First-principles data

Q: What does r²SCAN give for Pd2Zn3Al (C2/c)?
A: The interband contribution to ε2 at 3 eV is 12 and the interband contribution to ε2 at 5 eV is 7.0.

Task: estimate the PET-OMAD-S (machine-learned potential) result for In5As4Sb (R3m).
Answer: lowest optical phonon frequency at Γ (imaginary shown as negative) 27.50 cm-1

Task: estimate the r²SCAN+U result for MnWO3F2 (Cmcm).
Answer: largest local spin moment inside an integration sphere 4.17 Bohr magnetons and E(best non-AM order) − E(best AM order) -2.1 meV per magnetic atom

Q: What does r²SCAN+rVV10 give for CdBe4Te5 (I-4)?
A: The mean atomic volume is 24.6 Å^3/atom.

Q: What does r²SCAN give for La2Zn3Ga4Sn (P-4m2)?
A: The Poisson's coefficient ν is 0.29, the ρ is 7.02 g cm⁻³ and the K is 72.9 GPa.

Q: What does r²SCAN+U give for ZnCoIrO6 (P-31c) (remark: without LO-TO splitting)?
A: The highest phonon wavenumber at q = 0 (without LO–TO splitting) is 716 cm-1.

As measured, unstrained ZnS (4-layer polytype, P63mc) has a volume of 19.81 Å³/atom (diffraction).
Q: What does PBEsol give for 4H-ZnS (-0.5% (11-20) biaxial strain)?
A: The mean atomic volume is 19.1 Å^3/atom.

Q: What does r²SCAN with HSE06 band edges give for La at the Ca position in CaMg3GeN4 (Cm) (chemical potential limit: equilibrium with host decomposition phases)?
A: The formation energy with the Fermi level at midgap is -0.12 eV.

Q: What does r²SCAN give for Cs3CuHg2F9 (C2/m)?
A: The n-type DOS effective mass is 1.5 m0, the electron effective density of states (Nc) at 300 K is 4.6e+19 per cm³, the energy separation to the next conduction band of the same spin is 0.25 eV, the valence-band hole effective mass is 1.8 m0, the density of states effective mass of holes is 3.1 m0 and the effective valence band density of states (300 K) is 1.4e+20 per cm³.

Task: estimate the r²SCAN+U result for CaNpVO6 (P2_1/c).
Answer: formation energy from the elements -3.01 eV/atom

Q: What does r²SCAN give for La2Ni2Ga (Immm)?
A: The interband contribution to ε2 at 0.5 eV is 54, the interband contribution to ε2 at 0.75 eV is 48, the interband contribution to ε2 at 1 eV is 38, the interband contribution to ε2 at 1.25 eV is 32, the interband contribution to ε2 at 1.5 eV is 29 and the interband contribution to ε2 at 2 eV is 25.

Q: What does PBEsol give for URu2Si2 (I4/mmm) (remark: in its own antiferromagnetic order)?
A: The net spin moment is 0.00 μB per atom.

Task: estimate the r²SCAN result for Mo6As5P (P-62m).
Answer: density of states N(E) averaged over approximately EF ± 0.4 eV 0.435 states/eV per atom, highest Γ-point phonon frequency of the simulation cell 362.4 cm-1 and energy relative to the composition-weighted average of MoP and MoAs in their P-6m2 forms 6.193 meV/atom

Q: What does r²SCAN give for Y2AuAl3 (Cm)?
A: The D(EF) is 0.47 per eV per atom.

Q: What does r²SCAN+rVV10 give for non-crystalline silicon boron oxynitride (B/(Si+B) = 0.38, N/(N+O) = 0.62) (remark: a learned potential made the glass)?
A: The harmonic specific heat at 500 K is 1.05 J/g·K and the harmonic specific heat at 600 K is 1.13 J/g·K.

Task: estimate the r²SCAN result for Ta7Cr (R-3m).
Answer: net spin moment 0.00 μB per atom

Task: estimate the r²SCAN+rVV10 with HSE06 band edges result for a Cu2S(102)/GeSe(100) stack.
Answer: valence band lineup (Cu2S measured from GeSe) 0.15 eV and conduction band lineup (Cu2S measured from GeSe) 0.13 eV

Task: estimate the r²SCAN+rVV10 with HSE06 band edges result for the Se vacancy in In2TeSe2 (I4_1md).
Answer: (0/+2) CTL above the VBM 0.37 eV, (0/+2) CTL below the CBM 1.83 eV, (−1/0) CTL above the VBM 1.84 eV, (−1/0) CTL below the CBM 0.36 eV, (−2/−1) CTL above the VBM 1.95 eV and (−2/−1) CTL below the CBM 0.25 eV

Task: estimate the r²SCAN+rVV10 shifted to the HSE06 gap result for KCuPaTe3 (Cmcm).
Answer: zero-frequency electronic refractive index 2.61, high-frequency dielectric constant 6.79, n(589 nm) 2.86, birefringence in the long-wavelength limit 0.258, birefringence value (Δn) at λ = 589 nm 0.356 and direct absorption edge (α = 1 μm⁻¹) 2.01 eV

Task: estimate the DD-r²SCANH result for ordered AlTe0.25Se0.25S0.5 (R3m) (P = 4 GPa).
Answer: computed min. direct gap 2.537 eV

Q: What does PBEsol give for Mg3RhCu2 (P4/mmm)?
A: The formation energy from the elements is -0.19 eV/atom.

Q: What does r²SCAN give for CaLa2Ag2Al7 (R-3m)?
A: The Al 3p PDOS per atom integrated over occupied states is 2.3 and the aluminum 3p band centre (filled states only, Fermi level at zero) is -2.88 eV.

Task: estimate the PBEsol result for ThV53 (Pm-3m).
Answer: net spin moment 0.00 μB per atom

Q: What does r²SCAN give for Ag4AuGa4 (I4/mmm)?
A: The N_4d(EF) of Ag in states/(eV·Ag atom) is 0.062, the N_5d(EF) of Au in states/(eV·Au atom) is 0.091, the N_4s(EF) of Ga in states/(eV·Ga atom) is 0.15 and the N_4p(EF) of Ga in states/(eV·Ga atom) is 0.33.